Pb5S2SeTe2 (I4mm, no. 107), at 0.5 GPa by GGA-PBEsol → calculated VBM–CBM gap 0.37 eV
Nb4MgC2As (P-6m2, no. 187), in the Nb4ZnC2As lattice by r²SCAN → calculated VBM–CBM gap 0.00 eV
Zn3S2Se (Cmc21) by rev-vdW-DF2 → calculated VBM–CBM gap 1.79 eV
C14H17NO2S3 (P-1, no. 2) by HSE → calculated VBM–CBM gap 3.77 eV
ScMoO4Br (C2/m) by r²SCAN → calculated VBM–CBM gap 2.64 eV
Rb3AgSe4 (Immm) by HSE → calculated VBM–CBM gap 0.37 eV
Al4Ru5 (I4/mmm, no. 139) by r²SCAN → calculated VBM–CBM gap 0.00 eV
LaBr3 (Cmcm) by DD-RSH-CAM → calculated VBM–CBM gap 4.77 eV; vs experiment: LaBr3 (P63/m): band gap = 5.9 eV